DFT results

With HSE06, we obtain for LuOCl (space group No. 129) a theoretical minimum direct band gap of 6.16 eV, a crystal density of 6.69 g/cm^3 and an energy above the convex hull of competing phases of 73 meV/atom.

Calculations on GaSrLiN₂ (space group No. 10) with r2SCAN+rVV10 yield a theoretical minimum direct band gap of 1.42 eV.

With HSE06, we obtain for ZrTl₂F₆ (space group No. 164) a theoretical minimum direct band gap of 6.28 eV.

With HSE06, we obtain for AlCdSbTe (space group No. 9) a theoretical minimum direct band gap of 1.75 eV.

Calculations on AlIBr₄ (space group No. 12) with rev-vdW-DF2 yield a theoretical minimum direct band gap of 1.23 eV.

Calculations on Co₃Fe₃O₁₂B₂ (space group No. 11) with r²SCAN yield a theoretical minimum direct band gap of 0.92 eV.

Calculations on Hg₂SO₄ (space group No. 13) with HSE06 yield a theoretical minimum direct band gap of 4.25 eV, a theoretical fundamental gap including spin–orbit effects of 3.45 eV, a crystal density of 6.66 g/cm^3 and an energy above the convex hull of competing phases of -91 meV/atom.

With HSE06, we obtain for AgI (space group No. 160) a theoretical minimum direct band gap of 2.28 eV. When AgI (P63mc) is measured, the band gap is 2.8 eV.

With r2SCANh, we obtain for Zr₂HgO₄F₂ (space group No. 12) a theoretical minimum direct band gap of 4.93 eV, a crystal density of 7.18 g/cm^3 and an energy above the convex hull of competing phases of 31 meV/atom.

Calculations on Tl₂Se (space group No. 36) with HSE06 yield a theoretical minimum direct band gap of 0.67 eV and a theoretical fundamental gap including spin–orbit effects of 0.21 eV.

With HSE06, we obtain for BiAlSeCl4 (space group I-4) a theoretical minimum direct band gap of 3.43 eV.

With HSE06, we obtain for Ta3I7 (space group Cmce) a theoretical minimum direct band gap of 1.23 eV.